Simulation summary

Compound & Space group & Case & Functional & Remark & Result & experimental value \\
\hline
YScIn2N4 & C2/m & Hf substituting for Sc, 1 in 4 & DFT (r2SCAN) & doubtful & energy of substitution 0.50 eV & - \\
monoclinic Ag$_{2}$HgF$_{5}$ & C2/c & - & DFT (r2SCAN) & - & Ag 4d PDOS at E$_{F}$ (states/eV/Ag atom) 0.29; Hg 5d PDOS at E$_{F}$ (states/eV/Hg atom) 0.003; F 2p PDOS at E$_{F}$ (states/eV/F atom) 0.053 & - \\
olivine Cd$_{2}$GeO$_{4}$ & - & (100)-oriented surface, atoms: as cut & G₀W₀@r2SCAN, with the vacuum from r2SCAN & - & surface ionization energy (G0W0) 6.22 eV; surface electron affinity from one-shot GW 2.97 eV & - \\
rhombohedral ZnInPS & R3m & vacancy on the zinc sublattice (V$_{Zn}$) & r2SCAN with HSE06 band edges & further charges may be stable & number of unpaired electrons in the -1 charge state 1; number of unpaired electrons in the -2 charge state 0.00 & - \\
ScIr2Zn & P4/mmm & - & DFT (r2SCAN) & - & plasma frequency ω$_{p}$ 6.13 eV; RMS Fermi velocity 8.51 ×10⁵ m/s; product of resistivity and mean free path 11.3 ×10⁻¹⁶ Ω m²; lowest plasma frequency ω$_{p}$ 5.89 eV; ω$_{p}$,max 6.60 eV; product of resistivity and electron mean free path along the most favourable axis 9.50 ×10⁻¹⁶ Ω m² & - \\
ScGe2 & Cmcm & - & DFT (PBEsol) & - & cell volume per atom 17.8 Å³ per atom & - \\
thortveitite-type Sc$_{2}$Si$_{2}$O$_{7}$ & - & - & DFT (r2SCAN) & - & C46 15.0 GPa & - \\
monoclinic Na$_{3}$NdAc$_{2}$Se$_{6}$ & C2/m & - & r2SCAN+rVV10 & - & formation energy from the elements -1.98 eV atom⁻¹ & - \\
CdSnP$_{2}$ chalcopyrite & - & substitutional cobalt on the cadmium site (Co$_{Cd}$), sublattice concentration 1/8 & TASK & - & theoretical widest band gap in the vicinity of the Fermi level 0.879 eV; theoretical occupied-unoccupied gap 0.879 eV & undoped CdSnP2 (chalcopyrite, I-42d): band gap = 1.17 eV (direct, lowest interband transition A) \\
ZnF2 & Pbcn & holes & r2SCAN+SOC & - & maximum S²σ/τ at 300 K 41 ×10¹⁰ W/(m K² s); maximum S²σ/τ at 600 K 52 ×10¹⁰ W/(m K² s); maximum S²σ/τ at 900 K 54 ×10¹⁰ W/(m K² s) & - \\
AlSb(100) covered by CdSnAs$_{2}$(100), lattice match 2 & - & - & r2SCAN+rVV10 with HSE06 band edges & not checked against measurements & valence band offset of CdSnAs$_{2}$ with respect to AlSb 0.01 eV; conduction band offset of CdSnAs$_{2}$ with respect to AlSb -1.35 eV & - \\
monoclinic Pb$_{2}$Ti$_{4}$O$_{9}$F$_{2}$ & C2/m & neutral lead self-interstitial (Pb$_{i}$), 34-atom supercell & hybrid DFT (HSE06) & - & theoretical widest band gap in the vicinity of the Fermi level 2.675 eV; theoretical occupied-unoccupied gap 0.203 eV & undoped Pb2Ti4O9F2 (C2/m): band gap = 3.0 eV (powder, UV-visible diffuse reflectance) \\
monoclinic ZrO2 & P21/c & C on O's site next to Nb on Zr's site & DFT (r2SCAN) & - & (3+/−) level relative to the valence band maximum 1.93 eV; (−/2−) level relative to the valence band maximum 4.13 eV & - \\
monoclinic BaAgAl & C2/m & - & DFT (r2SCAN) & - & C11 61.1 GPa; C12 21.6 GPa; C13 21.2 GPa; C22 88.6 GPa; C23 17.2 GPa; C33 67.2 GPa & - \\
monoclinic HfW & P2$_{1}$/m & in the TiW lattice & DFT (r2SCAN) & - & electron-phonon resistivity at 300 K 16.7 μΩ cm & - \\
hexagonal NaAlO$_{2}$ & P6$_{3}$/mmc & - & DFT (r2SCAN) & - & modulus of elasticity in shear 99 GPa; tensile modulus 244 GPa & - \\
cubic TiIrZnAl & F-43m & - & HSE06+SOC & - & undoped Seebeck coefficient at 600 K 167 μV/K; undoped Seebeck coefficient at 900 K 118 μV/K & - \\
monoclinic Zn$_{3}$Al$_{2}$Te$_{6}$ & C2 & - & HSEsol & - & formation energy from the elements -0.57 eV atom⁻¹ & - \\
M-YNbO$_{4}$ & - & interstitial hydrogen atom (H$_{i}$) & r2SCAN with HSE06 band edges & further charges may be stable & (+/−) level relative to the valence band maximum 3.99 eV; (+/−) level's depth below the conduction band minimum 1.24 eV & - \\
triclinic BaLaZnRuO$_{6}$ & P1 & - & DFT (r2SCAN) & - & d$_{NN}$(Ru–O) 1.94 Å; d$_{NN}$(Zn–O) 2.07 Å; d$_{NN}$(La–O) 2.46 Å; d$_{NN}$(Ba–O) 2.63 Å & - \\
NdPO4 & P6222 & (10-10) surface, ending in 2 O over 2 O and Nd2P2, from the bulk band edges & DFT (r2SCAN) & 4f levels left out & E$_{vac}$ − E$_{VBM}$ 7.79 eV & - \\
Hf4SnC2S & P-6m2 & - & DFT (r2SCAN) & - & number of 2p electrons per carbon atom in filled states 3.3; occupied C 2p band centre relative to E$_{F}$ -3.99 eV; number of 3p electrons per sulfur atom in filled states 4.6; occupied S 3p band centre relative to E$_{F}$ -5.66 eV & - \\
PtSnSe4 & P2/m & - & r2SCAN+rVV10 & - & maximum phonon wavenumber 236 cm-1; highest zone-centre LO frequency 235 cm-1; first moment of the normalized phonon density of states 155 cm-1; Debye temperature θ$_{D}$ from the average phonon frequency 297 K; max. phononic bandgap width 0 cm-1; ZPE 28.7 meV atom⁻¹ & - \\
CaGdCuTe3 & Cmcm & - & r2SCAN+rVV10 & - & electron m* (∥ a) 0.26 m0; electron effective mass along b 1.2 m0; m$_{e}$*[001] 3.5 m0 & - \\
orthorhombic ScRhSi & Pnma & - & DFT (r2SCAN) & without LO-TO splitting & top zone-centre optical mode 384 cm-1 & - \\
K2EuF6 & Immm & - & DFT (r2SCAN) & - & mean on-site force constant Φ$_{ii}$ of K 50 N/m; mean on-site force constant Φ$_{ii}$ of Eu 278 N/m; mean on-site force constant Φ$_{ii}$ of F 77 N/m & - \\
orthorhombic AgHBr & Fmmm & - & r2SCAN+rVV10 & - & V$_{zz}$(Ag) -1.97 ×10²¹ V/m²; Ag-site field-gradient asymmetry parameter 0.01; V$_{zz}$(H) 3.22 ×10²¹ V/m²; H-site field-gradient asymmetry parameter 0.00; H quadrupolar coupling constant C$_{Q}$ (absolute value) 0.222 MHz; H NQR frequency ν$_{NQR}$ (highest line) 0.167 MHz & - \\
C6H17AsN2O5 & P-1 & - & r2SCAN+rVV10 & - & distance to the convex hull 143 meV atom⁻¹; cohesive energy 4.12 eV atom⁻¹; volumetric mass density 1.82 g/cc & - \\
HgAlCl4 & P-1 & - & r2SCAN+rVV10 shifted to the HSE06 gap & - & energy at which direct absorption first reaches 1 per micrometre 3.95 eV; theoretical absorption onset relative to the band gap 0.11 eV; energy at which direct absorption first reaches 10 per micrometre 3.97 eV; linear absorption coefficient (direct transitions, 589 nm) 0.00 per μm; ideal solar cell efficiency η (thickness L = 0.5 μm, direct absorption) 0.0 % & - \\
trigonal GaAsSiSe & P3m1 & - & PBEsol on HSE06 bands+SOC & - & orientation-averaged electron mobility at 300 K 83.19 cm²/(V s); basal-plane electron mobility at 300 K 88.13 cm²/(V s); electron mobility along the c axis at 300 K 73.30 cm²/(V s); orientation-averaged mobility of holes at 300 K 240.7 cm²/(V s); basal-plane hole mobility at 300 K 96.16 cm²/(V s); hole mobility along the c axis at 300 K 529.8 cm²/(V s) & - \\
monoclinic KPbTiCl$_{6}$ & Cc & - & r2SCAN+U+rVV10 & - & local magnetic moment on Ti 0.82 μ_B & - \\
rhombohedral Ni$_{2}$FeTi$_{3}$(PO$_{4}$)$_{6}$ & R3 & - & r2SCAN+U & - & B$_{0}$ 139 GPa & - \\